melt-quenched amorphous SrTiO$_{3}$, interstitial C, arithmetic mean over sites; r2SCAN meta-GGA (remark: the same calculation in HSE06 failed its lab check; a learned potential made the glass); ε(2-/3-) − E$_{v}$: 3.72 eV; ε(3-/4-) − E$_{v}$: 3.48 eV; ε(4+/2+) − E$_{v}$: 1.93 eV; ε(2+/0) − E$_{v}$: 2.74 eV; ε(+/-) − E$_{v}$: 2.74 eV; ε(0/2-) − E$_{v}$: 3.02 eV
BNH2 (P43212), at 1.5 GPa; HSE06+D3(BJ); V/N: 8 Å3/atom [experiment: BNH2 (P43212) at ambient pressure: volume 10.14 Å³/atom (diffraction)]
melt-quenched amorphous Se-Te-As-Ge (29 at.% Te, 16 at.% As and 9 at.% Ge, balance Se); r2SCAN with HSE06's shift (remark: a learned potential made the glass; this method failed a lab check: Tauc gap, between like materials); calculated optical band gap (Tauc): 1.177 eV
CaCO3 (P-1); r2SCAN meta-GGA; D$_{calc}$: 2.77 g cm⁻³; formation energy ΔE$_{cp}$ relative to the most competing phases: 7 meV atom⁻¹; atomisation energy per atom: 6.07 eV per atom [experiment: CaCO3 (R-3c): cohesive energy 2849.3 kJ/mol (298 K, standard enthalpy of atomisation); CaCO3 (calcite, R-3c): density 2.71 g/cm³ (298 K)]
ordered Hf$_{1.5}$Ti$_{1.5}$In (Immm); r2SCAN meta-GGA; magnetic moment: 0.0 μB per atom
Zn$_{4}$NiO$_{5}$ (R3m); r2SCAN+U; D$_{calc}$: 5.85 g cm⁻³; formation energy ΔE$_{cp}$ relative to the most competing phases: 60 meV atom⁻¹
Pd$_{6}$PtAu$_{2}$ (C2/m); r2SCAN meta-GGA; Pd-projected spin moment magnitude from a calculation with spin-orbit coupling: 0.00 μB; Pt-projected spin moment magnitude from a calculation with spin-orbit coupling: 0.00 μB; net spin moment with SOC: 0.00 μB per formula unit
Pt (I4/mmm); r2SCAN meta-GGA; V/N: 16 Å3/atom [experiment: Pt (Fm-3m): volume 15.08 Å³/atom (diffraction)]
TaSnS$_{2}$Se$_{2}$ (P3m1); rVV10; lowest zone-center optical phonon frequency (negative if imaginary): -46.13 cm-1
Eu$_{4}$BiI$_{5}$ (C2/m); r2SCAN+rVV10 shifted to the HSE06 gap; refractive index at 589 nm normal to the ab plane: 2.30; refractive index n$_{b}$ at 589 nm: 2.36; RI at 589 nm (along a): 2.55
RbNp2F11 (Ibam); r2SCAN meta-GGA; V/N: 21 Å3/atom
Al$_{35}$Si$_{2}$P$_{35}$ (P3m1); r2SCAN meta-GGA; D$_{calc}$: 2.34 g cm⁻³; formation energy ΔE$_{cp}$ relative to the most competing phases: 24 meV atom⁻¹; atomisation energy per atom: 4.22 eV per atom
C$_{4}$H$_{12}$N$_{2}$O$_{6}$V$_{2}$ (P2$_{1}$/c); r2SCAN+U+rVV10; V/N: 9 Å3/atom [experiment: volume 8.82 Å³/atom (293 K, diffraction)]
SrY$_{2}$O$_{4}$ (Fd$\bar{3}$m); r2SCAN meta-GGA (remark: without LO-TO splitting); maximum zone-center phonon frequency (no LO-TO splitting): 563 cm-1
monazite-type CaSO$_{4}$, at 600 kelvin; r2SCAN meta-GGA; lattice contribution to the thermal conductivity: 1.3 W/m-K; isotope-pure lattice thermal conductivity (LTC): 1.3 W/m-K; lattice thermal conductivity κ$_{L}$ for 100 nm grains: 1.3 W/m-K; thermal diffusivity due to phonons: 0.43 mm²/s; ρc_v: 3.00 MJ/(m³ K); heat-capacity-weighted phonon–phonon linewidth in per cent of frequency: 6.8
Hf$_{2}$TaMn$_{3}$ (R$\bar{3}$m); r2SCAN meta-GGA; transverse sound velocity v$_{t}$ of the polycrystalline aggregate: 2.466 km s⁻¹; Debye characteristic temperature from elastic data: 323.0 K
Sb$_{2}$Se$_{3}$ (C2/m), Br substituting for Se, 4i site at (0.47, 0, 0.71), under the growth conditions most favorable for the defect; r2SCAN+rVV10 with HSE06 band edges; formation energy in the +1 charge state with the Fermi level at the valence band maximum: -0.13 eV; formation energy in the 0 charge state with the Fermi level at the valence band maximum: 0.70 eV; formation energy in the -1 charge state with the Fermi level at the valence band maximum: 1.91 eV
monoclinic C₆H₁₃CdNO₉ (P2₁); r2SCAN+rVV10; K$_{0}$: 29 GPa
Cu$_{3}$GaIr$_{4}$Os$_{2}$Ta$_{2}$S$_{16}$ (I$\bar{4}$2m), (101)-oriented surface; r2SCAN meta-GGA (remark: may be polar); surface energy σ: 0.8 J/m2
γ-CoV$_{2}$O$_{6}$, (100)-oriented surface, 2 O termination above O, 2 V and 2 O; r2SCAN+U; surface energy σ: 0.7 J/m2
NaCdPuCl$_{6}$ (P$\bar{3}$1c); r2SCAN+U; Pu-projected spin moment magnitude from a calculation with spin-orbit coupling: 4.57 μB; net spin moment with SOC: 4.86 μB per formula unit
SnZnSeTe (Cc); r2SCAN meta-GGA (remark: doubtful: it relaxed to a cell whose proportions differ from the given one's by over 8%); hole eff. mass (directional harmonic avg.): 0.445 m0
tetragonal YOF (P4/nmm); r2SCAN meta-GGA; Y RMS displacement per axis at 298 K: 0.066 angstrom; O RMS displacement per axis at 298 K: 0.075 angstrom; F RMS displacement per axis at 298 K: 0.107 angstrom
Zn$_{7}$Ga$_{5}$ (C2/m); r2SCAN meta-GGA (remark: metallic, and in good metals electrons carry most of the heat); Pugh's ratio B/G: 3.97; speed of sound (longitudinal): 3.68 km s⁻¹; transverse acoustic velocity: 1.60 km s⁻¹; mean sound velocity v$_{m}$: 1.81 km s⁻¹; Debye temperature: 214 K; amorphous limit of the lattice thermal conductivity: 0.61 W/m-K
La$_{4}$Al$_{2}$O (I4/mmm); DFT-LDA; V/N: 27 Å3/atom
CaI$_{2}$/SbI$_{3}$ vdW heterojunction; r2SCAN+rVV10 with HSE06 band edges; ΔE$_{c}$ (CaI$_{2}$ relative to SbI$_{3}$): 1.60 eV
K$_{3}$Na$_{2}$SnP$_{3}$ (Cmce), Mg substituting for Na, 8d (0.24, 0, 0), at the defect's most favourable chemical potentials; r2SCAN+rVV10 with HSE06 band edges (remark: further charges may be stable); formation energy in the +1 charge state with the Fermi level at the valence band maximum: -0.72 eV
BaPdSnSi2 (I4mm); DFT (PBEsol); formation energy per atom: -0.6 eV per atom
Sc$_{6}$Se$_{2}$S$_{3}$ (C2/m), (001)-oriented surface, half a layer of Se termination above 3 Sc; r2SCAN meta-GGA; mean in-plane tensile surface stress: 1.7 N/m
Ta$_{5}$VPdAu (Pmm2), (1,1) superlattice; PET-OMat-S (machine-learned potential); Debye characteristic temperature from elastic data: 266.3 K
Ba$_{2}$MnThSe$_{5}$ (Cmc2$_{1}$); r2SCAN+rVV10; Ba 5p orbital occupancy per atom: 6.0; DOS-weighted average of E − E$_{VBM}$ over occupied Ba 5p states: -12.44 eV; Mn 3d orbital occupancy per atom: 5.3; DOS-weighted average of E − E$_{VBM}$ over occupied Mn 3d states: -2.45 eV; Th 6d orbital occupancy per atom: 2.3; Th 5f orbital occupancy per atom: 0.6
Cs$_{2}$GeCl$_{3}$Br (I4mm), using the Cs$_{2}$SnCl$_{3}$Br cell parameters; r2SCAN+D3(BJ); hole eff. mass (directional harmonic avg.): 0.367 m0